Computed values

Formula & Space group & System & Method & Result & experiment \\
\hline
Ba$_2$SrB$_6$O$_{12}$ & R-3c, rhombohedral & - & r²SCAN & root mean square atomic displacement (O, ∥ c, 298 K) 0.170 Å; 298 K rms displacement ⟨u_⊥c²⟩^(1/2) of oxygen atoms 0.094 Å & - \\
InGa3N4 & R3m & +3% shear strain between [0001] and [1-100] & r²SCAN & calculated energy band gap 0.89 eV & InGa3N4 (alloy, P63mc): band gap = 2.55 eV (film, 105 nm, 295 K, optical transmission) \\